Experimental results

- NaRuF6 (R-3, hexagonal axes, Z = 3, powder XRD): cell volume V (lab-measured) 361 Å³